{"compound": "KPuO5P", "space_group": "C2/c", "method": "r²SCAN+U", "nearest-neighbour bond length d(P–O) [Å]": 1.55, "nearest-neighbour bond length d(Pu–O) [Å]": 2.08, "nearest-neighbour bond length d(K–O) [Å]": 2.55}
{"compound": "Ag2InGaSe4", "space_group": "I-4", "system": "on the lattice of Ag2InGaS4", "method": "HSE06", "calculated electronic band gap [eV]": 1.46, "lab value": "unstrained AgGa0.5In0.5Se2 (alloy, I-42d): band gap = 1.4 eV (optical transmission edge)"}
{"compound": "Rh12Hf4P", "space_group": "Im-3m", "method": "r²SCAN", "EFG Vzz (Hf) [×10²¹ V/m²]": 2.83, "Hf-site field-gradient asymmetry parameter": 0.00, "Hf NQCC (absolute value) [MHz]": 230, "highest-frequency Hf NQR line [MHz]": 49.4, "EFG Vzz (P) [×10²¹ V/m²]": 0.00}
{"compound": "CIN", "space_group": "Pmmn", "method": "HSE06+D3", "mean atomic volume [Å³/atom]": 28.9}
{"compound": "hexagonal La2O3", "space_group": "P-3m1", "system": "H_i–Si_La center", "method": "PBE0", "ε(2+/0) − Ev [eV]": 3.93, "ε(0/2-) − Ev [eV]": 5.12}
{"compound": "Na2SnCl4", "space_group": "Cmmm", "method": "PET-OMat-S (machine-learned potential)", "remark": "without LO-TO splitting", "maximum zone-center phonon frequency (no LO-TO splitting) [1/cm]": 193}
{"compound": "FeCsS2", "space_group": "Immm", "method": "r²SCAN+rVV10", "magnetic moment per atom [μB per atom]": 0.00}
{"compound": "Sc4PNS2", "space_group": "P2/m", "method": "r²SCAN", "per-atom electron population of the occupied Sc(3d) states": 1.7, "DOS-weighted average of E − EF over occupied Sc 3d states [eV]": -3.41, "per-atom electron population of the occupied P(3p) states": 4.0, "DOS-weighted average of E − EF over occupied P 3p states [eV]": -3.64, "per-atom electron population of the occupied N(2p) states": 4.3, "DOS-weighted average of E − EF over occupied N 2p states [eV]": -4.03}
{"compound": "Li3Ni3MnO8", "space_group": "P-1", "method": "r²SCAN+U", "magnetic moment per atom [μB per atom]": 0.00}
{"compound": "cubic rubidium fluoride (100)/ReO3-type scandium fluoride (110) stack, coincidence cell 2", "method": "r²SCAN+rVV10 with HSE06 band edges", "valence-band offset (RbF minus ScF3) [eV]": 1.36, "conduction-band offset (RbF minus ScF3) [eV]": 0.306}
{"compound": "SnSc2Rb2S6", "space_group": "C2/m", "method": "r²SCAN+rVV10", "E above hull [meV atom⁻¹]": 13, "cohesive energy per atom [eV/atom]": 4.54, "calculated density [g/cm3]": 3.33, "formation energy with SOC [eV/atom]": -1.625}
{"compound": "Al3.5B0.5C3", "space_group": "R-3m", "system": "random solid solution", "method": "r²SCAN", "ΔH_mix [meV atom⁻¹]": 46.0, "enthalpic interaction parameter [eV per shared site]": 0.736, "calculated density [g/cm3]": 2.92, "relative volume of mixing ΔV_mix/V_Vegard [%]": 2.9}
{"compound": "CoTeO4", "space_group": "P2_1/c", "method": "r²SCAN+U", "ω_max [1/cm]": 756, "average phonon frequency [1/cm]": 385, "Debye temperature ΘD based on the mean phonon frequency ⟨ω⟩ [K]": 739, "largest phonon DOS gap [1/cm]": 37, "E_ZPE [meV atom⁻¹]": 71.7, "isochoric specific heat capacity (298 K) [J/(g K)]": 0.442}
{"compound": "Al3Zn2", "space_group": "R-3m", "method": "r²SCAN", "mean atomic volume [Å³/atom]": 15.4}
{"compound": "TiMgBi2O6", "space_group": "P1", "method": "r²SCAN", "static k value": 36.2}
{"compound": "BeCdTe2", "space_group": "I-42d", "method": "r²SCAN", "lattice thermal conductivity along the most conductive direction at 300 K (BTE, r2SCAN) [W/m-K]": 6.74}
{"compound": "PdPbF5", "space_group": "C2/c", "method": "r²SCAN", "ΔE to next VB (same spin) [eV]": 0.45}
{"compound": "ZnNdAsO (101) surface", "space_group": "P4/nmm", "system": "outermost layer As, subsurface ZnO", "method": "r²SCAN", "remark": "4f levels left out", "calculated surface electronic gap [eV]": 1.02}
{"compound": "MoLaF6", "space_group": "C2/m", "method": "r²SCAN+U", "E above hull [meV atom⁻¹]": 89, "calculated density [g/cm3]": 5.08}
{"compound": "Ti8K3O17", "space_group": "Cm", "method": "r²SCAN+U", "average QTAIM atomic volume of K [Å^3]": 19.1, "average QTAIM atomic volume of Ti [Å^3]": 7.2, "average QTAIM atomic volume of O [Å^3]": 14.3}
{"compound": "SnV4GeN2", "space_group": "P-6m2", "method": "r²SCAN", "Curie-Weiss temperature θCW [K]": -658}
{"compound": "Al7GaLa2", "space_group": "P4mm", "method": "r²SCAN", "nearest-neighbour bond length d(Ga–Al) [Å]": 2.53, "distance between nearest aluminum atoms [Å]": 2.57, "nearest-neighbour bond length d(La–Al) [Å]": 3.31}
{"compound": "Al3Ga2P5", "space_group": "Cm", "system": "uniaxially strained by +0.75% along [100]", "method": "HSE06", "calculated Eg (direct) [eV]": 2.757, "median of the energy distribution of optical transitions [eV]": 5.521}
{"compound": "LaNbNi2Sn2", "space_group": "Pmn21", "method": "r²SCAN", "E above hull [meV atom⁻¹]": 52, "cohesive energy per atom [eV/atom]": 4.85, "calculated density [g/cm3]": 7.76, "formation energy with SOC [eV/atom]": -0.488}